We ran GW (G0W0 from r2SCAN) on CoSn(BO3)2 [R-3] and found that its calculated band gap is 4.28 eV. We ran r2SCAN-L on monoclinic SbSe5 [P2/m] and found that its density of states within about 0.4 eV of the Fermi level is 0.347 states/eV per atom. When Cd2SiO4 (Fddd) is measured, the bulk modulus is 119.2 GPa (single crystal, 298 K, single-crystal X-ray diffraction in a diamond-anvil cell to 9.51 GPa). We ran r2SCAN, Reuss's bound at 300 K on Cd2SiO4 [Fddd] and found that its bulk modulus is 116 GPa. When amorphous Si85Al15 oxynitride with 50% N is calculated with r2SCAN+rVV10 (remark: a learned potential made the glass), the electronic dielectric constant is 3.22 and the static dielectric constant is 6.90.